Computed values

[r²SCAN] CaPdPtGe2 [I-4m2] (remark: metallic, and in good metals electrons carry most of the heat): bulk over shear modulus = 3.95, longitudinal sound speed = 3.95 km/s, transverse sound speed = 1.72 km/s, mean sound speed = 1.94 km/s, Debye temperature = 217 K, minimum lattice thermal conductivity = 0.58 W/(m K)
[r²SCAN+rVV10] P-Cu₂WS₄, at 600 K: frequency below which heat is carried in 100 nm grains (50%) = 52 cm-1, frequency below which heat is carried in 100 nm grains (90%) = 110 cm-1
[r²SCAN+rVV10] trigonal Sr₅Nb₄O₁₅ [P-3m1, no. 164]: volume = 13.2 Å³/atom [expt.: Sr5Nb4O15 (P-3c1): volume = 13.30 Å³/atom (293 K, diffraction)]
[HSE06] RaSi4O9 [P-6c2]: calculated band gap = 6.06 eV
[r²SCAN] monoclinic Cs₂RbTlPd₂S₄ [Cm, no. 8], +2.25% shear strain between [001] and [010] (remark: without LO-TO splitting): highest zone-center phonon = 316 cm-1
[r²SCAN+rVV10] trigonal Np₂H₂I₃Cl [P3m1, no. 156]: field gradient Vzz (Cl) = 0.027 ×10²¹ V/m², field gradient's asymmetry (Cl) = 0.00, quadrupole coupling size (Cl) = 0.052 MHz, highest NQR line (Cl) = 0.026 MHz
[G0W0+BSE] orthorhombic BiN₂F₅ [Immm, no. 71], +3% biaxial strain in the (100) plane, other dimensions held: binding energy of the lowest direct exciton = 3.819 eV, energy of the lowest bright exciton = 3.679 eV, refractive index at 589 nm with excitons = 1.433
[r²SCAN+rVV10] C11H8BrN3O [P-1]: volume = 10.4 Å³/atom [expt.: volume = 10.80 Å³/atom (173 K, diffraction)]
[r²SCAN+rVV10] tetragonal Ba₂CaWO₆ (110) covered by tetragonal Sr₂TiO₄ (001): work of separation = 1.05 J/m², shortest distance across = 1.91 Å, interface dipole = -1.30 eV
[r²SCAN] trigonal NiAuSi₂ [P-3m1, no. 164]: interband ε2 (3 eV) = 14, interband ε2 (5 eV) = 9.0
[r²SCAN+U] rhombohedral Zn₁₁Fe₂O₁₄ [R3m, no. 160]: shear modulus = 46 GPa, Young's modulus = 125 GPa
[r²SCAN+U] rhombohedral Li₄Cu₃MnO₈ [R-3m, no. 166]: volume = 8.6 Å³/atom